Simulation summary

compound	symmetry	method	remark	volume per atom [A^3/atom]	experiment
VRuCuAu	Pmmm	r2SCAN meta-GGA	doubtful	14.0	-
Li$_{2}$CdF$_{6}$	Fm-3m	PET-MAD-S 1.6 (machine-learned potential)	-	13.1	-
Mo$_{5}$Al$_{2}$C$_{2}$N	R-3m	PET-OMAD-S (machine-learned potential)	-	12.3	-
BaCu2GeS4	P3121	AM05	-	21.3	BaCu2GeS4 (P31): volume 21.65 Å³/atom (diffraction)